Q: What does hybrid DFT (HSE06) give for Ti2TaV3C4 (P-3m1) (at 8 GPa)?
A: The volume per atom is 11 Å3/atom.

Task: estimate the r2SCAN+rVV10 result for Zn2SnTe4 (P-42m).
Answer: volume per atom 31 Å3/atom

Q: What does DFT (r2SCAN) give for SrSiV$_{2}$O$_{8}$ (No. 147)?
A: The volume per atom is 13 Å3/atom.

Task: estimate the hybrid DFT (HSE06) result for the yttrium tantalum oxide YTaO$_{4}$ (No. 125).
Answer: volume per atom 12 Å3/atom
Experiment gives YTaO4 (P2/c) a volume of 12.22 Å³/atom (diffraction).

Task: estimate the PET-OMat-S (machine-learned potential) result for the sodium indium gallium selenide Na$_{2}$InGaSe$_{4}$ (No. 82) (at 1.5 GPa).
Answer: volume per atom 28 Å3/atom

Q: What does BEEF-vdW give for RuNi2Ge4 (R-3m)?
A: The volume per atom is 16 Å3/atom.

Task: estimate the r2SCAN+U result for Ca$_{2}$CuNi$_{2}$V$_{3}$O$_{12}$ (No. 14).
Answer: volume per atom 13 Å3/atom

Task: estimate the DFT (LDA) result for the gallium aluminum antimonide GaAlSb$_{2}$ (No. 156).
Answer: volume per atom 28 Å3/atom

Task: estimate the DFT (r2SCAN) result for Y4Ta2Sn3C3 (C2/c).
Answer: volume per atom 19 Å3/atom

Q: What does DFT (r2SCAN) give for the Ta-Cr-In compound Ta$_{3}$Cr$_{8}$In (No. 156)?
A: The volume per atom is 14 Å3/atom.

Q: What does DFT (r2SCAN) give for Fe$_{4}$MnCoPt$_{4}$Ni$_{2}$ (No. 99)?
A: The volume per atom is 13 Å3/atom.

Task: estimate the DFT (r2SCAN) result for the calcium beryllium boride CaBeB$_{14}$ (No. 74).
Answer: volume per atom 8 Å3/atom

Q: What does PET-OMAD-S (machine-learned potential) give for YScCTe (P-6m2)?
A: The volume per atom is 20 Å3/atom.

Task: estimate the r2SCAN+rVV10 result for K$_{2}$Al$_{4}$GeSiAs$_{2}$ (No. 156).
Answer: volume per atom 24 Å3/atom

Q: What does DFT (r2SCAN) give for skutterudite IrSb$_{3}$?
A: The volume per atom is 25 Å3/atom.
In experiments on it, the volume is 24.76 Å³/atom (diffraction).

Q: What does DFT (r2SCAN) give for the nickel chromium selenide Ni$_{2}$CrSe$_{4}$ (No. 2)?
A: The volume per atom is 18 Å3/atom.